| Crystal | Symmetry | Case | Functional | V/N [Å³ per atom] | experiment |
|---|---|---|---|---|---|
| In2PSb | P-4m2 | - | LDA | 28.6 | - |
| trigonal SnNaS | P-3m1 | - | r²SCAN+rVV10 | 28.9 | - |
| K4ZnP2 | R-3m | - | r²SCAN+rVV10 | 33.5 | volume 34.53 Å³/atom (diffraction) |
| orthorhombic Ga2Al2Ba | Fmmm | superlattice with 3/3 periodicity | GGA-PBEsol | 22.4 | - |
| tetragonal pentamolybdenum trisilicide | - | (001) plane strained biaxially by -0.5% | GGA-PBE | 14.3 | unstrained Mo5Si3 (I4/mcm): volume 14.17 Å³/atom (diffraction) |
| tetragonal SnSi3 | P-4m2 | -1.6% axial strain in the [100] direction | TPSS | 23.5 | - |
| Ba2OClF | Cmme | - | r²SCAN+rVV10 | 24.6 | - |
| rhombohedral Cu3AgS5 | R3m | - | r²SCAN | 18.1 | - |